Calculated properties

crystal & symmetry & system & functional & result & measured \\
\hline
fcc metallic silver & - & - & r2SCAN meta-GGA & atomic volume 17.3 Å³/atom & volume 17.05 Å³/atom (293 K, diffraction) \\
InPd & P-6m2 & at the lattice parameters of LiPd & r2SCAN meta-GGA & ρλ figure of merit for basal-plane transport 13.15 10⁻¹⁶ Ω m²; ρλ along the c-axis 7.282 10⁻¹⁶ Ω m² & - \\